Calculated properties

DFT (r2SCAN) run on GePoO4 (I41/amd) finished: V/N = 13.3 Å^3/atom
EAM (force field) run on Au2CuAl (I-4m2) (remark: doubtful: it relaxed to a cell whose proportions differ from the given one's by over 8%) finished: V/N = 15.7 Å^3/atom
DFT (r2SCAN) run on LiCaCd2 (Fm-3m) finished: V/N = 23.9 Å^3/atom
DFT (r2SCAN) run on LaSi (Cmcm) finished: V/N = 25.9 Å^3/atom [lab value: LaSi (Pnma): volume 25.16 Å³/atom (diffraction)]
DFT (r2SCAN) run on Pb3(BO3)F3 (P1) finished: V/N = 17.7 Å^3/atom
r2SCAN+rVV10 run on BeHI (Pna21) finished: V/N = 19.5 Å^3/atom
DFT-PBE run on Cs2CdGeS4 (C2) finished: V/N = 35.0 Å^3/atom
r2SCANh run on RbLiLu2O4 (P-6m2) finished: V/N = 15.2 Å^3/atom
DFT (r2SCAN) run on CuAl2SbSe2 (Cmc21) finished: V/N = 24.1 Å^3/atom
hybrid DFT (HSE06) run on ZnSnF6 (R-3) finished: V/N = 14.5 Å^3/atom [lab value: volume 13.55 Å³/atom (diffraction)]
hybrid DFT (HSE06) run on SrSn2As2 (P-3m1) finished: V/N = 29.7 Å^3/atom [lab value: SrSn2As2 (R3m): volume 27.27 Å³/atom (diffraction)]
PET-OMAD-S (machine-learned potential) run on Mg3PbS4 (Pm-3m) finished: V/N = 20.0 Å^3/atom
hybrid DFT (HSE06) run on Hf5N4S4 (P2/m) finished: V/N = 16.2 Å^3/atom
DFT-PBEsol run on RbKSiO3 (P21) finished: V/N = 16.6 Å^3/atom
DFT (r2SCAN) run on ThPtSi (P63mc) finished: V/N = 21.3 Å^3/atom
hybrid DFT (HSE06) run on Na3MgHP2O8 (P-1) finished: V/N = 10.9 Å^3/atom [lab value: volume 10.91 Å³/atom (293 K, diffraction)]